{"compound": "zinc-blende InP", "space_group": "F-43m", "system": "-1.5% biaxial strain in the (001) plane", "method": "Vashishta (force field)", "volume [Å³/atom]": 25, "experiment": "unstrained InP (F-43m): volume 25.03 Å³/atom (diffraction)"}
{"compound": "WGeV", "space_group": "I4mm, #107", "method": "DFT-PBEsol", "volume [Å³/atom]": 14}
{"compound": "YCoSn", "space_group": "Pnma, #62", "system": "spin polarisation off", "method": "DFT-r2SCAN", "volume [Å³/atom]": 20}
{"compound": "FeVO4", "space_group": "Cmcm", "method": "r2SCAN+U", "volume [Å³/atom]": 12, "experiment": "volume 11.86 Å³/atom (diffraction)"}
{"compound": "cubic perovskite YRh3B", "method": "DFT (LDA)", "volume [Å³/atom]": 14, "experiment": "volume 14.44 Å³/atom (diffraction)"}
{"compound": "LiBaSb", "space_group": "P63/mmc, #194", "method": "PET-OMAD-S (machine-learned potential)", "volume [Å³/atom]": 31, "experiment": "volume 31.22 Å³/atom (293 K, diffraction)"}
{"compound": "MoB2", "space_group": "P63/mmc, #194", "method": "DFT-PBEsol", "volume [Å³/atom]": 9, "experiment": "MoB2 (P6/mmm): volume 8.36 Å³/atom (diffraction)"}
{"compound": "Ba2LaNbO6", "space_group": "P21/c, #14", "method": "DFT-r2SCAN", "volume [Å³/atom]": 16, "experiment": "Ba2LaNbO6 (C2/m): volume 15.61 Å³/atom (300 K, diffraction)"}